First-principles data

compound; symmetry; case; method; remark; Sommerfeld coefficient γ [mJ/(mol K²)]; measured
orthorhombic cobalt boride CoB; Pnma; shear strain of +4.5% between the [100] and [010] directions; PBEsol+DMFT; -; 0.608; unstrained CoB (Pnma): Sommerfeld coefficient = 0.66 mJ/(mol K²)
orthorhombic intermetallic HfZrV₂Sn₂; Cmcm; -; PBEsol+DMFT; -; 12.924; -
cubic intermetallic V₆GaPd; Pm3̄; -; PBEsol+DMFT; -; 64.536; -
tetragonal intermetallic Y₆Fe₄AgAu; I4/mmm; -; PBEsol+DMFT; -; 92.32; -
monoclinic iron nickel palladium telluride Fe₂NiPdTe₈; C2/m; -; PBEsol+DMFT; -; 37.03; -
tetragonal intermetallic Fe₂Co₅RuGa₈; I4/mmm; -; PBEsol+DMFT; -; 62.22; -
Ti2TaSiGe5; C2; -; PBEsol+DMFT; -; 7.218; -
orthorhombic intermetallic Pt₅NiCu₆; Immm; -; PBEsol+DMFT; -; 35.59; -
Ti2WAu; Ama2; -; PBEsol+DMFT; -; 7.928; -
tetragonal calcium nickel oxide Ca₂Ni₂O₅; P4/mmm; +3.6% biaxial strain parallel to (110), zero out-of-plane strain; PBEsol+DMFT; doubtful: differences from other cells or methods may come from unequal k-meshes, smearings or other settings; 26.982; -
orthorhombic titanium palladium germanide TiPdGe; Pnma; -; PBEsol+DMFT; -; 0.732; -
hcp Ni; P6₃/mmc; -; PBEsol+DMFT; -; 25.81; Ni (Fm-3m): Sommerfeld coefficient = 7.3 mJ/(mol K²) (below 5 K)
orthorhombic tantalum molybdenum silicide Ta₅MoSi₈; Amm2; -; PBEsol+DMFT; -; 15.16; -
tetragonal manganese silicide Mn₃Si₄ (001) surface; I4/mmm; d_slab = 9.2 Å; PBEsol+DMFT; -; 22.771; -
trigonal intermetallic MoRhCo₂; P3m1; -; PBEsol+DMFT; -; 40.80; -
tetragonal intermetallic CoIrNi₂Cu₈; I4/mmm; -; PBEsol+DMFT; -; 73.90; -
CoCuAl2; P4/mmm; -; PBEsol+DMFT; -; 7.088; -
tetragonal intermetallic Ti₃Au₄; I4/mmm; -; PBEsol+DMFT; -; 18.816; -
tetragonal CaRu₂GeAs; I4mm; (100) in-plane biaxial strain of +0.5%; PBEsol+DMFT; -; 7.375; -
hexagonal VB₂; -; -; PBEsol+DMFT; -; 3.489; Sommerfeld coefficient = 3.99 mJ/(mol K²) (from the heat capacity, on a strongly textured, nearly single-crystalline sample)
MoP; P-6m2; -; PBEsol+DMFT; -; 2.002; Sommerfeld coefficient = 2.38 mJ/(mol K²) (from the heat capacity, on a single crystal)
trigonal vanadium molybdenum selenide VMo₂Se₆; P3̄1m; -; PBEsol+DMFT; -; 8.991; -
trigonal intermetallic Mo₄Co₃Ir₃; P3m1; -; PBEsol+DMFT; -; 55.42; -
cubic intermetallic Nb₆GaCo; Pm3̄; -; PBEsol+DMFT; -; 39.440; -
tetragonal yttrium cobalt phosphide YCo₂P₂ (100) surface; P4/nmm; d_slab = 3.9 Å; PBEsol+DMFT; -; 16.300; -
orthorhombic Ti₂WMoS₂Se₆; Pmm2; (010) in-plane biaxial strain of +2%; PBEsol+DMFT; -; 19.26; -
orthorhombic lanthanum cobalt silicide LaCo₄Si; Cmmm; -; PBEsol+DMFT; -; 62.76; -
TiB2; P6/mmm; on the lattice of InB2; PBEsol+DMFT; -; 1.260; unstrained TiB2 (phase not stated): Sommerfeld coefficient = 1.401 mJ/(mol K²) (traces of a second phase)
Heusler YPd₂In; -; -; PBEsol+DMFT; -; 4.852; -
hexagonal manganese carbide Mn₂C; P6₃/mmc; -; PBEsol+DMFT; -; 4.464; -
inverse Heusler Ti₂CoAl; -; -; PBEsol+DMFT; -; 47.92; -
γ-Ti3O5; C2/c; -; PBEsol+DMFT; -; 17.560; -